Computed values

AlKTe2 (space group P4_2/m, no. 84), -1.5% biaxial strain in the (001) plane | GW (G₀W₀@r2SCAN) | theoretical smallest direct gap 4.114 eV
CuIn2Pd4Sr (space group R-3m, no. 166) | DFT (r2SCAN) | electrons per atom (filled shells, In 5p) 2.2 | band centre from the Fermi level (filled shells, In 5p) -3.02 eV
ZrTiO4 (space group P1) | DFT (r2SCAN) (remark: signs depend on the cell's orientation) | second-harmonic coefficient (d33) -5.08 pm/V | second-harmonic coefficient (d11) -1.82 pm/V | second-harmonic coefficient (d23) 1.75 pm/V | second-harmonic coefficient (d22) 1.72 pm/V | second-harmonic coefficient (d32) 1.48 pm/V | second-harmonic coefficient (d13) 0.65 pm/V
CuN2Nb (space group R-3m, no. 166), valence-band holes | r2SCAN+SOC (remark: The undoped crystal's own electrons and holes change the coefficient by 10 μV/K or more up to 10¹⁸ per cm³ at 600 K and up to 10¹⁹ at 900 K, and the second set's often at heavier doping and lower temperature too. Those values hang on the gap, and on giving electrons and holes the same relaxation time. r2SCAN usually makes a gap too narrow. HSE06 gives these bands a gap of 1.12 eV) | highest power factor over relaxation time (with a coefficient of at least 100 microvolt per K, 300 K) 3.9 ×10¹⁰ W/(m K² s)
BCaNPd (space group P4/nmm, no. 129), +1% biaxial strain in the (110) plane | DFT (r2SCAN) (remark: doubtful) | energy relative to the unstrained cell 2.323 meV/atom
GaAlP2 (space group R3m), Mg on Ga's site | r2SCAN with HSE06 band edges | transition level above valence band (0/-1) 0.07 eV | transition level below conduction band (0/-1) 2.19 eV
α′-B2CaH8 | DFT (r2SCAN) | energy of formation -0.38 eV per atom
zincblende AsB, interstitial Ru (Ru_i) diffusion, q=0, unpaired electrons: 2 | hybrid DFT (HSE06) (remark: this method missed its lab check) | migration barrier (in all three dimensions) 2.14 eV
ordered Ga1.5Al0.5O3(010) (space group P-1, no. 2), terminated by 2 O over GaAlO2, from the bulk band edges | hybrid DFT (HSE06) | surface ionization energy 7.93 eV
La3Pt4Sc (space group P4/mmm, no. 123) | hybrid DFT (HSE06) | energy of formation -1.18 eV per atom
CuO5TiZr (space group P2_12_12_1, no. 19) | DFT (r2SCAN) | distance to the next valence band of its spin 0.00 eV
Bi2S2Se (space group R3m, no. 160) | Boltzmann equation in r2SCAN+rVV10 | share of the lattice thermal conductivity that is tunnelling between modes at 300 K by the Boltzmann equation in r2SCAN 8.99 % | ratio of the best direction's lattice thermal conductivity to the worst's at 300 K by the Boltzmann equation in r2SCAN 3.15 | lattice thermal conductivity in its worst direction at 300 K by the Boltzmann equation in r2SCAN 0.91 W/(m K) | mean width of the phonons, as a share of their frequency, at 300 K by the Boltzmann equation in r2SCAN 4.37 % | mean lattice thermal conductivity at 300 K by the Boltzmann equation in r2SCAN 2.22 W/(m K) [expt.: Bi2S2Se (Pnma): thermal conductivity = 0.87 W/(m K) (polycrystal, 99% dense, 295 K, less the electrons' part, laser flash)]